First-principles data

When Ti on Nb's site in Ba2InNbO6 [Fm-3m] is calculated with r2SCAN with HSE06 band edges (remark: further charges may be stable), the donor level (+/0) below Ec is 4.35 eV, the acceptor level (0/-) above Ev is 0.95 eV and the acceptor level (0/-) below Ec is 4.17 eV.
We ran HSE06 on O substituting for As (O_As) in K3BAs2 [C2/c, monoclinic] and found that its donor level (+/0) above Ev is 1.90 eV, its donor level (+/0) below Ec is 0.20 eV, its acceptor level (0/-) above Ev is 2.06 eV and its acceptor level (0/-) below Ec is 0.05 eV.
We ran PBEsol+DMFT on Fe4Co2PtNi3 [Amm2, orthorhombic] and found that its largest long-lived d-shell local moment in the paramagnetic state is 2.431 μ_B and its largest unscreened (instantaneous) d-shell local moment is 2.710 μ_B.
When Pt2CrSe6 [C2/m, monoclinic] (300 K) is calculated with r2SCAN+rVV10, the phonon frequency below which 50% of the heat is carried is 51 cm^-1 and the phonon frequency below which 90% of the heat is carried is 94 cm^-1.
We ran r2SCAN on SrS3 [P-421m] and found that its formation energy per atom is -1.21 eV atom⁻¹.
We ran r2SCAN on ScMgPdIn [F-43m] and found that its plasma frequency ωp is 5.44 eV, its root-mean-square Fermi velocity is 6.22 ×10⁵ m/s and its resistivity–mean free path product (ρλ) is 11.3 ×10⁻¹⁶ Ω m².
We ran r2SCAN+U on Ti5Nb2O14 [Cmmm, orthorhombic] and found that its 3d orbital population per Ti atom (occupied states) is 1.9, its titanium 3d band centre (filled states only, Fermi level at zero) is -5.45 eV, its 4d orbital population per Nb atom (occupied states) is 2.5, its niobium 4d band centre (filled states only, Fermi level at zero) is -6.59 eV, its 2p orbital population per O atom (occupied states) is 4.9 and its oxygen 2p band centre (filled states only, Fermi level at zero) is -5.32 eV.
We ran r2SCAN on SmPdGa [Pnma] and found that its interband ε2 at 3 eV is 9.5 and its interband ε2 at 5 eV is 7.7.
When LiAuSb2 [C2/m, monoclinic] is calculated with PBEsol (remark: doubtful: it relaxed to a cell whose proportions differ from the given one's by over 8%), the aggregate shear-wave velocity VS is 1.604 km/s and the Debye temperature (elastic) is 191.7 K.
We ran HSE06+BSE on BSiSbN4 [R3] and found that its EB of the lowest-lying direct exciton is 0.883 eV, its E_opt (first bright exciton) is 3.407 eV and its index of refraction at 589 nm (excitons included) is 2.094.
When Fe3Rh [P4/mmm, tetragonal] is calculated with r2SCAN, the D_calc is 8.93 g/cm³, the energy relative to competing phases is -13 meV atom⁻¹, the crystal binding energy relative to isolated atoms is 5.02 eV atom⁻¹ and the N(EF) is 0.32 per eV per atom.
We ran r2SCAN+rVV10 on LaHICl [P63mc, hexagonal] (300 K) and found that its phonon thermal conductivity along the a axis is 7.9 W/(m·K), its κL,b is 7.9 W/(m·K) and its κL along c is 1.1 W/(m·K).
We ran r2SCAN on ordered Hf0.5Ti0.5Mn2 [R3m, rhombohedral] and found that its modulus of elasticity in shear is 89 GPa.
Experiment gives CsNaS (P4/nmm) a volume of 30.43 Å³/atom (diffraction). We ran GAM on CsNaS [P42/mmc] and found that its average volume per atom is 38.8 A^3/atom.
We ran r2SCAN on Cd3MgS2Te2 [Pmm2] (+0.8% biaxial strain in the (100) plane) and found that its hole eff. mass (directional harmonic avg.) is 0.346 m_e, its elastic strain energy is 0.727 meV atom⁻¹ and its mean in-plane stress (negative in compression) is 0.598 GPa.
When Ce2MgNi2 [P4/mbm, tetragonal] is calculated with r2SCAN, the bulk modulus B0 is 68 GPa.
We ran HSE06 with spin–orbit coupling on electrons in Ca2ZnWN4 [Pmn21] and found that its S at carrier concentration 1e+18 cm⁻³ and T = 300 K is -610 μV/K, its S at carrier concentration 1e+19 cm⁻³ and T = 300 K is -412 μV/K, its S at carrier concentration 1e+20 cm⁻³ and T = 300 K is -215 μV/K and its S at carrier concentration 1e+21 cm⁻³ and T = 300 K is -48 μV/K.
When Al3O3N [Pnma, orthorhombic] is calculated with GW (G0W0 from r2SCAN), the calculated Eg^dir is 7.18 eV, the VBM quasiparticle weight Z is 0.81 and the quasiparticle residue at the bottom of the conduction band is 0.85.
When TbCOB [Cm, monoclinic] is calculated with r2SCAN, the n-type DOS effective mass is 0.68 m_e, the Nc at 300 K is 1.4e+19 cm⁻³, the E_CB2 − E_CB1 is 0.69 eV, the effective mass (holes) is 3.7 m_e, the hole density-of-states effective mass is 4.2 m_e and the effective density of states in the valence band at 300 K is 2.2e+20 cm⁻³.
In the lab, In2O3 (Ia-3) shows an optical gap of 3.7 eV (roughly, the onset of strong absorption, above a weak onset, at an unstated temperature). When bixbyite In2O3 [Ia-3] is calculated with PBEsol+D3, the calculated Eg (direct) is 1.022 eV.
We ran HSE06 on Hf substituting for Y (Hf_Y) in cubic yttrium sesquioxide (remark: shallow levels aren't counted) and found that its highest thermodynamically stable charge state is 1 e and its lowest stable net charge is -1 e.
We ran r2SCAN on Y3Pt2Sn3 [P-62m, hexagonal] and found that its interband ε2 at 0.5 eV is 54, its interband ε2 at 0.75 eV is 76, its interband ε2 at 1 eV is 42, its interband ε2 at 1.25 eV is 21, its interband ε2 at 1.5 eV is 21 and its interband ε2 at 2 eV is 17.
When HfTi5Mn4 [P4/mmm, tetragonal] is calculated with r2SCAN, the size of the spin moment per hafnium atom with spin-orbit interaction included is 0.15 μ_B and the net μ_spin (SOC) is 3.20 μB per formula unit.
We ran r2SCAN on CaHf(BO3)2 [R-3, rhombohedral] (300 K) and found that its phonon frequency below which 50% of the heat is carried is 61 cm^-1 and its phonon frequency below which 90% of the heat is carried is 200 cm^-1.